At the r²SCAN level, Na3La9O3(BO3)8 (space group #189) (calculated at 600 K) shows a κ_L along a of 1.5 W m-1 K-1, a b-direction phonon thermal conductivity k_ph of 1.5 W m-1 K-1 and a lattice thermal conductivity along the c axis of 1.3 W m-1 K-1.
At the r2SCAN shifted to the HSE06 gap level, Ag2HgSF2 (space group #63) shows a RI at 589 nm (along a) of 2.22, a refractive index along the b axis at 589 nm of 2.26 and a n (E ∥ c, λ = 589 nm) of 2.25.
According to PBEsol, HfMoZn4 (space group #216) has an enthalpy of formation of -0.18 eV/atom.
According to r2SCAN+U, CrIrSbO6 (space group P42nm) has a ratio of bulk to shear moduli (K/G) of 2.23, a P-wave velocity V_P of 6.97 km/s, a transverse speed of sound of 3.69 km/s, a Debye-averaged speed of sound of 4.13 km/s, a θ_Debye of 556 K and an amorphous limit of the lattice thermal conductivity of 1.6 W m-1 K-1.
At the r²SCAN level, CaMgInGa (space group F-43m) shows a calculated E_g of 0.00 eV.
At the PBEsol+DMFT level, AgMnInTe3 (space group P1) (+3% biaxial strain in the (100) plane, other dimensions held) shows a largest long-lived d-shell local moment in the paramagnetic state of 4.828 Bohr magnetons and a largest instantaneous d-shell magnetic moment of 4.846 Bohr magnetons.
At the PBEsol level, Y4FeRuNi2 (space group #139) (-0.75% biaxial strain parallel to (110)) shows a DOS near E_F (about ±0.2 eV) of 0.469 states/eV per atom, a strain energy per atom of 1.316 meV atom⁻¹ and a direction-averaged in-plane stress σ_ip (positive for tension) of -1.568 GPa.
According to r²SCAN, Ca2Ir3Ga (space group #166) has a calculated band gap in the presence of spin-orbit coupling of 0.00 eV.
At the r2SCAN+rVV10 level, MnH2Te2 (space group #12) shows a J_s of 0.32 T and a spin polarization ratio at the Fermi level of 76 %.
According to PBEsol, TlInSeCl6 (space group #82) (uniaxially strained by -2.4% along [001], zero transverse strain) has an average electronic part of the relative permittivity of 5.315 and a directionally averaged long-wavelength refractive index of 2.305.
According to r²SCAN, BaGeTeO6 (space group P-31c) (at 600 K) has a lattice thermal conductivity along the a axis within a single 100 nm grain of 4.2 W m-1 K-1, an intragrain lattice thermal conductivity along b for a grain size of 100 nm of 4.2 W m-1 K-1 and a lattice contribution to the thermal conductivity along c within one grain of size 100 nm of 1.7 W m-1 K-1.
According to r2SCAN+rVV10, the (010) surface of AgCu2PS4 (space group Pmn21) has a surface IP of 5.36 eV.
According to r²SCAN, LaRh3 on ZnO(000-1) has an interface energy of -1.73 J/m².
At the r²SCAN level, TaNi2Zn (space group #225) shows a modulus of rigidity of 57.0 GPa, an elastic modulus of 157 GPa, a Poisson's ratio of 0.37, a D_calc of 11.8 g/cm3, a bulk modulus (K) of 209 GPa and an A^U of 1.9.
At the PBEsol level, Cd3Mg3S5Te (space group #156) shows a lowest zone-centre optic mode frequency (negative when imaginary) of 19.93 1/cm.
At the evGW0 level, Ba3MgTa2O9 (space group P-3m1) (on the r2SCAN structure) shows a calculated E_g of 5.68 eV.
According to r²SCAN, PbAl2S4 (space group #97) has a magnetic moment per atom of 0.00 μB/atom.
At the r²SCAN level, CaIn2O4 (space group #227) shows an EFG asymmetry (O) of 0.00, an O NQCC (absolute value) of 2.24 MHz and a maximum oxygen nuclear quadrupole resonance (NQR) frequency of 0.673 MHz.
According to r2SCAN+rVV10 with HSE06 band edges, a Ca3AsN(100) [Pnma]/Ge(110) [Fd-3m] stack has a barrier height for holes going from Ca3AsN to Ge of -0.507 eV and a barrier height for electrons going from Ge to Ca3AsN of 0.452 eV.
According to r2SCAN+rVV10, La7Ir5 (space group C2/m) has a modulus of rigidity of 22 GPa and an elastic modulus of 60 GPa.
At the r2SCAN+rVV10 level, KGaSnTe3 (space group Cmcm) shows an electric field gradient V_zz at K of 0.28 ×10²¹ V/m², an EFG asymmetry (K) of 0.42, a K NQCC (absolute value) of 0.408 MHz, a maximum potassium nuclear quadrupole resonance (NQR) frequency of 0.210 MHz, an electric field gradient V_zz at Ga of -5.29 ×10²¹ V/m² and an EFG asymmetry (Ga) of 0.49.
At the r²SCAN level, CsHgSbTe3 (space group #31) shows a r2SCAN Boltzmann-transport lattice thermal conductivity κ_l along the best-conducting direction at room temperature of 0.27 W m-1 K-1.
According to r²SCAN, cassiterite (SnO2) (-1.2% biaxial strain parallel to (100)) has a volume per atom of 12.0 Å3/atom. Measurements on unstrained SnO2 (P42/mnm) find a volume of 11.91 Å³/atom (diffraction).
At the HSE06 level, Li3Cu2FeO6 (space group #12) shows a calculated direct band gap of 2.21 eV.